Computed values

AgAuSn in I4mm, no. 107 by DFT (PBEsol) (remark: without LO-TO splitting) → ω_max(Γ) 150 cm-1
Ca2Zn6Ga in P-3m1, no. 164 by r2SCAN meta-GGA → ε″ (interband, 0.5 eV) 89, ε″ (interband, 0.75 eV) 74, ε″ (interband, 1 eV) 53, ε″ (interband, 1.25 eV) 47, ε″ (interband, 1.5 eV) 34, ε″ (interband, 2 eV) 15
La18.18O63.64Si18.18 glass, H interstitial defect (H_{i}), avg. over sites by HSE06 hybrid DFT (remark: this method missed its lab check; a learned potential made the glass; only 3 of 6 sites gave a value) → vertical defect level above Ev, charge state 0 to +1 2.65 eV, 0 → +1 charge transition level below the conduction band bottom, atoms fixed in the relaxed structure of charge state 0 3.35 eV
SrHfS3 in C2/m, no. 12 by r2SCAN meta-GGA → m* of holes at 11° from the normal to (001) 0.39 m_e, hole effective mass along b 1.7 m_e, effective mass of holes at 11° to the a-axis 2.8 m_e
Ag2Cr2SnS6 in C2/m, no. 12, C2/m configuration, 33% heteroatomic pairs by HSE06 hybrid DFT (remark: doubtful: the cells may differ in a second way, such as a distortion that only some of them made, so their differences needn't come from the stated change) → calculated band-gap energy 0.45 eV
YInGa2Br6 in R3 by r2SCAN+rVV10 → mean atoms-in-molecules (AIM) charge on Y 2.08 e, mean atoms-in-molecules (AIM) charge on In 0.77 e, mean atoms-in-molecules (AIM) charge on Ga 0.69 e, mean atoms-in-molecules (AIM) charge on Br -0.70 e
o-TmMnO3 by r2SCAN+U → E_form -3.10 eV atom⁻¹
Fe5Si3 in I41/amd by r2SCAN meta-GGA → bulk elastic modulus 267 GPa [observed: Fe5Si3 (P63/mcm): bulk modulus 172 GPa (Synchrotron XRD to 96 GPa)]
CsUBr6 in R-3, no. 148 by r2SCAN+rVV10 (remark: the magnetic order is undecided) → highest magnetic moment on any atom 1.20 Bohr magnetons, net magnetization 0.00 T, E(lowest non-FM order) − E(FM) 0.0 meV per magnetic atom
Sr2Sn2As2P in C2/m, no. 12 by r2SCAN+rVV10 → unscreened free-carrier plasma energy ħω_p 2.72 eV, unscreened plasma energy (minimum over polarisation directions) 1.50 eV, lowest-energy plasmon 0.85 eV, interband absorption edge 0.37 eV, optical transparency window width ΔE above the plasmon 0.04 eV, absorptance averaged over the solar spectrum in the opaque limit 63 %
YMg10Ag2 in Fmmm, no. 69 by r2SCAN meta-GGA → electronic density of states at the Fermi level N(EF) 0.50 per eV per atom
La2PtGe2 in C2/m by HSE06 hybrid DFT → calculated band-gap energy 0.00 eV
Nb13Rh3 in Amm2, no. 38 by r2SCAN meta-GGA → ε″ (interband, 0.5 eV) 139, ε″ (interband, 0.75 eV) 92, ε″ (interband, 1 eV) 68, ε″ (interband, 1.25 eV) 53, ε″ (interband, 1.5 eV) 41, ε″ (interband, 2 eV) 31
ZrGaH in Pnma, no. 62 by r2SCAN meta-GGA → electronic density of states at the Fermi level N(EF) 0.14 per eV per atom
Rb3LiTl4Br8 in C2/m, no. 12 by r2SCAN+rVV10 → energy above hull (E_hull) 66 meV atom⁻¹, energy of cohesion 2.96 eV atom⁻¹, density 4.97 g cm⁻³, ΔEf with SOC -1.330 eV atom⁻¹
FeSi-type AuBe by r2SCAN meta-GGA → density of states at the Fermi level with spin-orbit coupling 0.25 per eV per atom
Sr2GeSe4 in Ama2, interstitial H by r2SCAN+rVV10 with HSE06 band edges → (1+/1−) thermodynamic transition level above the valence band edge 1.92 eV, (1+/1−) thermodynamic transition level below the conduction band edge 0.78 eV
Sn3O2F2 in Pnma, no. 62 by r2SCAN+rVV10 → electron density-of-states effective mass 2.2 m_e, CB effective density of states at 300 K 8e+19 per cm³, CB1–CB2 separation 0.00 eV, mh 1.9 m_e, mh* (DOS) 4.8 m_e, valence-band effective DOS at 300 K 2.6e+20 per cm³
Na2VF6 in C2/m, no. 12 by r2SCAN+U → electron effective mass at 5° from the normal to the ab plane 17 m_e, electron effective mass me* at 5° from a 26 m_e, effective electron mass in the b direction 46 m_e
LaTaN2O in Fmmm, no. 69 by HSE06 hybrid DFT (remark: doubtful) → effective mass of electrons 0.37 m_e
Sr6GaRu2O12 in C2/m by r2SCAN meta-GGA → vib. free energy (50 K) 53 meV atom⁻¹, vib. free energy (100 K) 51 meV atom⁻¹, vib. free energy (200 K) 39 meV atom⁻¹, vib. free energy (298 K) 18 meV atom⁻¹, vib. free energy (600 K) -83 meV atom⁻¹, vib. free energy (1000 K) -275 meV atom⁻¹
Li8BaAg4 in I4/mmm by r2SCAN meta-GGA → E_form -0.13 eV atom⁻¹
FeCrO2F2 in Pmm2 by r2SCAN+SOC → Cr orbital moment for magnetization along the a axis -0.024 Bohr magnetons
TiTa2AlC2 in P63/mmc, no. 194 by r2SCAN meta-GGA → calculated band-gap energy 0.00 eV